{"compound": "As2K3S8Sm", "space_group": "C2/c, No. 15", "system": "lattice parameters and atomic positions from r2SCAN+rVV10", "method": "an optimally tuned hybrid", "remark": "4f levels left out", "theoretical smallest valence-to-conduction band separation at the same k-point [eV]": 3.92, "measured": "band gap 2.2 eV (UV/vis/NIR spectroscopy)"}